compound & symmetry & system & method & volume [Å³ per atom] & lab value \\
\hline
CsRb2Ag3Bi2 & R3m & - & r2SCAN & 36.7 & - \\
BeS & Pm-3n & - & r2SCAN & 18.0 & - \\
Sn3Se2Te & P-3m1 & - & LDA & 27.0 & - \\
K2PtSb & Cmcm & - & r2SCAN+rVV10 & 30.2 & - \\
LaMoN3 & Pbcm & - & r2SCAN & 14.9 & - \\
Mg2ZnGa2 & I4/mmm & - & r2SCAN & 18.0 & - \\
MnFe6 & C2/m & - & PBE & 11.4 & - \\
CsNbS2 & P63/mmc & - & r2SCAN & 22.6 & - \\
ScYAlN3 & P3m1 & - & r2SCAN & 11.4 & - \\
Ag3VF6 & C2/m & - & r2SCAN+U & 14.8 & - \\
La2VMoO6 & P21/c & - & r2SCAN+U & 12.8 & - \\
TaVFe2Sb2 & P-4m2 & - & r2SCAN & 16.8 & - \\
delafossite AgInO2 & R-3m & (0001) biaxial strain, ε = +3% & CHGNet 0.3.0 (machine-learned potential) & 16.1 & unstrained AgInO2 (R-3m): volume 14.63 Å³/atom (diffraction) \\
Sr2CaNBi & P4/mmm & - & PET-OMAD-S (machine-learned potential) & 26.0 & - \\
PdIBr & Pc & - & r2SCAN+rVV10 & 28.8 & - \\
TiO2 & I4/mmm & - & r2SCANh & 11.8 & TiO2 (P42/mnm): volume 10.38 Å³/atom (diffraction) \\